{"formula": "half-Heusler IrZrSb", "xc": "PET-OMAD-S (machine-learned potential)", "lowest optical phonon at the zone centre (negative if imaginary) [cm⁻¹]": 161.7, "mean linear thermal expansion coefficient at 300 K [10⁻⁶/K]": 4.226, "mean Grüneisen parameter at 300 K": 1.056, "heat capacity at constant pressure at 300 K [J/(mol K)]": 71.67, "entropy at 298.15 K [J/(mol K)]": 106.62}
{"formula": "scheelite-type YVO4", "sg": "I41/a", "xc": "r2SCAN", "lowest optical phonon at the zone centre (negative if imaginary) [cm⁻¹]": 152.9, "mean linear thermal expansion coefficient at 300 K [10⁻⁶/K]": 6.295, "mean Grüneisen parameter at 300 K": 1.125, "heat capacity at constant pressure at 300 K [J/(mol K)]": 111.06, "entropy at 298.15 K [J/(mol K)]": 106.62, "expt.": "YVO4 (I41/amd): linear thermal expansion coefficient 7.3 10⁻⁶/K; YVO4 (zircon, I41/amd): heat capacity 115 J/(mol K) (298 K)"}
{"formula": "AgTa₃", "sg": "No. 223", "xc": "PET-OMAD-S (machine-learned potential)", "lowest optical phonon at the zone centre (negative if imaginary) [cm⁻¹]": 76.24, "mean linear thermal expansion coefficient at 300 K [10⁻⁶/K]": 8.914, "mean Grüneisen parameter at 300 K": 2.138, "heat capacity at constant pressure at 300 K [J/(mol K)]": 98.48, "entropy at 298.15 K [J/(mol K)]": 162.04}
{"formula": "Mg₂BaAs₂", "sg": "No. 139", "xc": "PBEsol", "lowest optical phonon at the zone centre (negative if imaginary) [cm⁻¹]": 57.23, "mean linear thermal expansion coefficient at 300 K [10⁻⁶/K]": 17.43, "thermal expansion coefficient across the c axis at 300 K [10⁻⁶/K]": 15.82, "thermal expansion coefficient along the c axis at 300 K [10⁻⁶/K]": 20.63, "mean Grüneisen parameter at 300 K": 1.488, "heat capacity at constant pressure at 300 K [J/(mol K)]": 119.70}
{"formula": "BaS", "sg": "P63/mmc", "xc": "r2SCAN", "lowest optical phonon at the zone centre (negative if imaginary) [cm⁻¹]": 77.56, "mean linear thermal expansion coefficient at 300 K [10⁻⁶/K]": 13.68, "thermal expansion coefficient across the c axis at 300 K [10⁻⁶/K]": 13.80, "thermal expansion coefficient along the c axis at 300 K [10⁻⁶/K]": 13.44, "mean Grüneisen parameter at 300 K": 1.436, "heat capacity at constant pressure at 300 K [J/(mol K)]": 48.80, "expt.": "BaS (Fm-3m): heat capacity 49.38 J/(mol K) (295 K, low-temperature calorimetry); BaS (cubic, Fm-3m): linear thermal expansion coefficient 12 10⁻⁶/K (298 to 1273 K)"}
{"formula": "full-Heusler BiAuSr₂", "xc": "PET-OMAD-S (machine-learned potential)", "lowest optical phonon at the zone centre (negative if imaginary) [cm⁻¹]": 37.14, "mean linear thermal expansion coefficient at 300 K [10⁻⁶/K]": 24.51, "mean Grüneisen parameter at 300 K": 2.114, "heat capacity at constant pressure at 300 K [J/(mol K)]": 103.08, "entropy at 298.15 K [J/(mol K)]": 216.40}
{"formula": "Al₂GaScN₄", "sg": "No. 8", "xc": "r2SCAN", "lowest optical phonon at the zone centre (negative if imaginary) [cm⁻¹]": 178.1, "mean linear thermal expansion coefficient at 300 K [10⁻⁶/K]": 3.137, "mean Grüneisen parameter at 300 K": 0.733, "heat capacity at constant pressure at 300 K [J/(mol K)]": 133.84, "entropy at 298.15 K [J/(mol K)]": 107.20}
{"formula": "AlPO₄", "sg": "No. 82", "xc": "PET-OMAD-S (machine-learned potential)", "lowest optical phonon at the zone centre (negative if imaginary) [cm⁻¹]": 116.2, "mean linear thermal expansion coefficient at 300 K [10⁻⁶/K]": 10.01, "thermal expansion coefficient across the c axis at 300 K [10⁻⁶/K]": 18.67, "thermal expansion coefficient along the c axis at 300 K [10⁻⁶/K]": -7.308, "mean Grüneisen parameter at 300 K": 0.341, "heat capacity at constant pressure at 300 K [J/(mol K)]": 93.30, "expt.": "AlPO4 (P3121): linear thermal expansion coefficient 15.9 10⁻⁶/K (in the basal plane, 298 K, lattice parameters against temperature); AlPO4 (berlinite, P3121): linear thermal expansion coefficient 9.7 10⁻⁶/K (along c, first-order coefficient); AlPO4 (high cristobalite, cubic, F-43m): linear thermal expansion coefficient 1.93 10⁻⁶/K (above transition at 202 C, high-temperature XRD); AlPO4 (phase not stated): heat capacity 93.2 J/(mol K) (single crystal, 298 K); AlPO4 (α-quartz type, P3121): Grüneisen parameter 0.608 (298 K, ultrasonic pulse)"}
{"formula": "Mg₂STe", "sg": "No. 122", "xc": "PBEsol", "lowest optical phonon at the zone centre (negative if imaginary) [cm⁻¹]": 63.29, "mean linear thermal expansion coefficient at 300 K [10⁻⁶/K]": 3.897, "mean Grüneisen parameter at 300 K": 0.392, "heat capacity at constant pressure at 300 K [J/(mol K)]": 91.24, "entropy at 298.15 K [J/(mol K)]": 130.32}
{"formula": "PtMo", "sg": "No. 123", "xc": "PBEsol", "lowest optical phonon at the zone centre (negative if imaginary) [cm⁻¹]": 136.5, "mean linear thermal expansion coefficient at 300 K [10⁻⁶/K]": 8.554, "thermal expansion coefficient across the c axis at 300 K [10⁻⁶/K]": 10.16, "thermal expansion coefficient along the c axis at 300 K [10⁻⁶/K]": 5.330, "mean Grüneisen parameter at 300 K": 2.866, "heat capacity at constant pressure at 300 K [J/(mol K)]": 49.96}
{"formula": "LaAl₂Ca", "sg": "No. 225", "xc": "PET-OMAD-S (machine-learned potential)", "lowest optical phonon at the zone centre (negative if imaginary) [cm⁻¹]": 159.4, "mean linear thermal expansion coefficient at 300 K [10⁻⁶/K]": 14.59, "mean Grüneisen parameter at 300 K": 1.328, "heat capacity at constant pressure at 300 K [J/(mol K)]": 96.48, "entropy at 298.15 K [J/(mol K)]": 145.16}
{"formula": "TiSiC₂", "sg": "No. 160", "xc": "PET-OMAD-S (machine-learned potential)", "lowest optical phonon at the zone centre (negative if imaginary) [cm⁻¹]": 159.0, "mean linear thermal expansion coefficient at 300 K [10⁻⁶/K]": 2.710, "thermal expansion coefficient across the c axis at 300 K [10⁻⁶/K]": 4.717, "thermal expansion coefficient along the c axis at 300 K [10⁻⁶/K]": -1.304, "mean Grüneisen parameter at 300 K": 0.625, "heat capacity at constant pressure at 300 K [J/(mol K)]": 65.52}
{"formula": "Pt2Mo-type MoNi2", "sg": "Immm", "xc": "r2SCAN", "lowest optical phonon at the zone centre (negative if imaginary) [cm⁻¹]": 156.3, "mean linear thermal expansion coefficient at 300 K [10⁻⁶/K]": 8.292, "mean Grüneisen parameter at 300 K": 1.946, "heat capacity at constant pressure at 300 K [J/(mol K)]": 71.76, "entropy at 298.15 K [J/(mol K)]": 86.73}
{"formula": "B₄P₂AsSb", "sg": "No. 115", "xc": "r2SCAN", "lowest optical phonon at the zone centre (negative if imaginary) [cm⁻¹]": 131.4, "mean linear thermal expansion coefficient at 300 K [10⁻⁶/K]": 3.828, "thermal expansion coefficient across the c axis at 300 K [10⁻⁶/K]": 3.738, "thermal expansion coefficient along the c axis at 300 K [10⁻⁶/K]": 4.008, "mean Grüneisen parameter at 300 K": 0.821, "heat capacity at constant pressure at 300 K [J/(mol K)]": 131.60}
{"formula": "SiSn", "sg": "Pnnm", "xc": "PET-OMAD-S (machine-learned potential)", "lowest optical phonon at the zone centre (negative if imaginary) [cm⁻¹]": 44.38, "mean linear thermal expansion coefficient at 300 K [10⁻⁶/K]": 4.029, "mean Grüneisen parameter at 300 K": 0.502, "heat capacity at constant pressure at 300 K [J/(mol K)]": 44.96, "entropy at 298.15 K [J/(mol K)]": 65.12}
{"formula": "GeSi₄C₅", "sg": "No. 119", "xc": "PBEsol", "lowest optical phonon at the zone centre (negative if imaginary) [cm⁻¹]": 183.5, "mean linear thermal expansion coefficient at 300 K [10⁻⁶/K]": 2.410, "mean Grüneisen parameter at 300 K": 0.695, "heat capacity at constant pressure at 300 K [J/(mol K)]": 143.0, "entropy at 298.15 K [J/(mol K)]": 103.0}
{"formula": "BeS", "sg": "P42/mnm", "xc": "PBEsol", "lowest optical phonon at the zone centre (negative if imaginary) [cm⁻¹]": 66.89, "mean linear thermal expansion coefficient at 300 K [10⁻⁶/K]": 5.271, "mean Grüneisen parameter at 300 K": 0.682, "heat capacity at constant pressure at 300 K [J/(mol K)]": 36.74, "entropy at 298.15 K [J/(mol K)]": 32.06, "expt.": "BeS (F-43m): heat capacity 34.1 J/(mol K) (298 K), standard entropy 34 J/(mol K) (298 K)"}
{"formula": "B19 RhMo", "sg": "No. 51", "xc": "r2SCAN", "lowest optical phonon at the zone centre (negative if imaginary) [cm⁻¹]": 42.36, "mean linear thermal expansion coefficient at 300 K [10⁻⁶/K]": 7.293, "mean Grüneisen parameter at 300 K": 2.290, "heat capacity at constant pressure at 300 K [J/(mol K)]": 48.70, "entropy at 298.15 K [J/(mol K)]": 62.44}
{"formula": "AlWTi₂", "sg": "No. 123", "xc": "PET-OMAD-S (machine-learned potential)", "lowest optical phonon at the zone centre (negative if imaginary) [cm⁻¹]": 185.8, "mean linear thermal expansion coefficient at 300 K [10⁻⁶/K]": 7.837, "mean Grüneisen parameter at 300 K": 1.356, "heat capacity at constant pressure at 300 K [J/(mol K)]": 91.60, "entropy at 298.15 K [J/(mol K)]": 109.24}
{"formula": "SrCaAuP", "sg": "F-43m", "xc": "PET-OMAD-S (machine-learned potential)", "lowest optical phonon at the zone centre (negative if imaginary) [cm⁻¹]": 80.35, "mean linear thermal expansion coefficient at 300 K [10⁻⁶/K]": 17.89, "mean Grüneisen parameter at 300 K": 1.699, "heat capacity at constant pressure at 300 K [J/(mol K)]": 99.04, "entropy at 298.15 K [J/(mol K)]": 168.20}
{"formula": "NiInSb", "sg": "No. 216", "xc": "PBEsol", "lowest optical phonon at the zone centre (negative if imaginary) [cm⁻¹]": 142.8, "mean linear thermal expansion coefficient at 300 K [10⁻⁶/K]": 14.48, "mean Grüneisen parameter at 300 K": 2.042, "heat capacity at constant pressure at 300 K [J/(mol K)]": 75.06, "entropy at 298.15 K [J/(mol K)]": 118.05}
{"formula": "Al₂GaP₃", "sg": "No. 71", "xc": "r2SCAN", "lowest optical phonon at the zone centre (negative if imaginary) [cm⁻¹]": 98.15, "mean linear thermal expansion coefficient at 300 K [10⁻⁶/K]": 17.68, "mean Grüneisen parameter at 300 K": 2.352, "heat capacity at constant pressure at 300 K [J/(mol K)]": 144.90, "entropy at 298.15 K [J/(mol K)]": 181.92}
{"formula": "PtPdSi", "sg": "No. 216", "xc": "PET-OMAD-S (machine-learned potential)", "lowest optical phonon at the zone centre (negative if imaginary) [cm⁻¹]": 183.5, "mean linear thermal expansion coefficient at 300 K [10⁻⁶/K]": 9.028, "mean Grüneisen parameter at 300 K": 2.118, "heat capacity at constant pressure at 300 K [J/(mol K)]": 69.66, "entropy at 298.15 K [J/(mol K)]": 94.50}
{"formula": "In2Al2PBi3", "sg": "P-4m2", "xc": "r2SCAN", "lowest optical phonon at the zone centre (negative if imaginary) [cm⁻¹]": 31.79, "mean linear thermal expansion coefficient at 300 K [10⁻⁶/K]": 5.805, "mean Grüneisen parameter at 300 K": 0.659, "heat capacity at constant pressure at 300 K [J/(mol K)]": 188.24, "entropy at 298.15 K [J/(mol K)]": 316.48}